DFT results

Compound	Symmetry	Case	Method	Remark	Result	observed
Cr2MnSb3	P63/mcm	-	DFT-r2SCAN	-	ΔEf -0.16 eV per atom	-
GaAl2N2As	I-4m2	-	PET-MAD-S 1.6 (machine-learned potential)	-	wavenumber of the lowest-lying optical phonon at the Brillouin zone centre (negative if imaginary) 144.8 cm-1	-
Mg2VO4	I41/amd	-	r²SCAN+U fit to orders	-	spin-wave bandwidth (total-energy mapping method) 5 meV; θCW (fit to energies of magnetic configurations) 4 K; spin wave stiffness coefficient from exchange constants fitted to spin configurations 7 meV Å²	-
TaNbO2S2	Cm	2D form, 2-layer	PBE+D3(BJ)	-	cleavage energy Ecl 0.48 J m⁻²	-
Na5Li3Fe2O10	P-1	-	r²SCAN+U	-	maximum on-site magnetic moment 2.57 μ_B; magnetic polarization J 0.00 T; energy by which FM order is favored over the best competing order -28 meV per magnetic atom	-
RbAsH2	C2	-	r²SCAN+rVV10	-	computed minimum direct band gap 2.37 eV	-
β-BaZn2As2	I4/mmm	-	HSE06 with spin-orbit coupling	-	computed VBM–CBM gap 0.22 eV	band gap 0.23 eV (tetragonal ThCr2Si2-type (beta), ceramic, four-probe dc conductivity)
Na2CrCl4	P21/c	double counting: following, kelvin: 600	PBEsol+DMFT at 600 K	-	percentage of magnetic-ion-derived states at the poorer edge of the DMFT gap Eg, reported as 0 if Eg is zero or set by a wide band 76 %; average long-lived magnetic moment of the Cr atoms from DMFT 4.0 μ_B	-
Ba3AuBiI2	P4/mmm	-	DFT-HSE06	-	computed minimum direct band gap 1.51 eV; density 5.15 g cm⁻³	-
NbCoP2	P-6m2	-	DFT-r2SCAN	-	density 6.41 g cm⁻³; cohesive energy of the solid 5.25 eV per atom; N(EF) 0.45 per eV per atom	-
MoSSe	P-3m1	2D form, 2-layer	PBE+D3(BJ)	-	cleavage energy Ecl 0.52 J m⁻²	-
magnesium germanium nitride	R3m	-	PET-OMat-S (machine-learned potential)	without LO-TO splitting	maximum zone-center phonon frequency (no LO-TO splitting) 784 cm-1	-
Nb2O3Br3	C2	-	r²SCAN+rVV10, averaged at 300 K	-	avg. mh* 9.07 m_e	-
La2MnH7	R-3m	-	DFT-HSE06	-	computed minimum direct band gap 2.45 eV	-
Na2PtI6	Fm-3m	-	r²SCAN with spin-orbit coupling	-	r2SCAN spin splitting at the conduction band minimum 0.000 meV; r2SCAN spin splitting at the valence band maximum 0.000 meV; r2SCAN k-linear spin-splitting coefficient at the CBM 0.00 eV Å; r2SCAN k-linear spin-splitting coefficient at the VBM 0.00 eV Å	-
YPd2Al	Fm-3m	-	DFT-r2SCAN	-	density 7.63 g cm⁻³; formation energy with respect to competing phases 104 meV per atom; cohesive energy of the solid 4.84 eV per atom; N(EF) 0.48 per eV per atom	-